DFT results

Within GW (G0W0 from PBE), wurtzite BN (-2.4% equibiaxial strain in (10-10)) is found to have a computed smallest direct gap of 10.02 eV. Experiment gives BN (hexagonal (layered), P63/mmc) a smallest direct gap of 6.42 eV (film, 300 K, photocurrent excitation spectroscopy).